First-principles data

MgHgTe2 [I-42d] by DFT (r2SCAN) => cell volume per atom 35 Å³ per atom
C20H12N6O2 [P21/c] by r²SCAN+rVV10 => cell volume per atom 10 Å³ per atom
Rb3LiI8 [Cm] by rev-vdW-DF2 => cell volume per atom 47 Å³ per atom
Ti2Fe4Al3 [P-3m1] by DFT (r2SCAN) => cell volume per atom 13 Å³ per atom
cubic KNbO3, +1% uniaxial strain parallel to [001] by PET-OMAD-S (machine-learned potential) => cell volume per atom 13 Å³ per atom [observed: unstrained KNbO3 (P4mm): volume = 12.98 Å³/atom (diffraction)]
FrNdPo2 [P6_3/mmc] by r²SCAN+rVV10 => cell volume per atom 44 Å³ per atom
Na2ZnSn2S6 [Fdd2] by MS2 => cell volume per atom 26 Å³ per atom [observed: volume = 25.28 Å³/atom (293 K, diffraction)]
HgTe [F-43m] by PBEsol+D3 => cell volume per atom 33 Å³ per atom [observed: volume = 33.50 Å³/atom (diffraction)]
KAlGe3O8 [Cm] by DFT (r2SCAN) => cell volume per atom 10 Å³ per atom
TiNb2Se6 [C2/m] by r²SCAN+rVV10 => cell volume per atom 22 Å³ per atom
AgCuF3 [C2/c] by DFT (r2SCAN) => cell volume per atom 12 Å³ per atom
C20H40CuN6O8 [P-1] by r²SCAN+rVV10 => cell volume per atom 8 Å³ per atom
Ag6AlGa3 [Cm] by DFT (PBEsol) => cell volume per atom 16 Å³ per atom
In2GaAlSiTe4 [P1] by DFT (r2SCAN) => cell volume per atom 32 Å³ per atom
CsNdHgSe3 [Cmcm] by r²SCAN+rVV10 => cell volume per atom 32 Å³ per atom [observed: volume = 31.80 Å³/atom (153 K, diffraction)]
Mo4SSe6Te [Cm] by rev-vdW-DF2 => cell volume per atom 21 Å³ per atom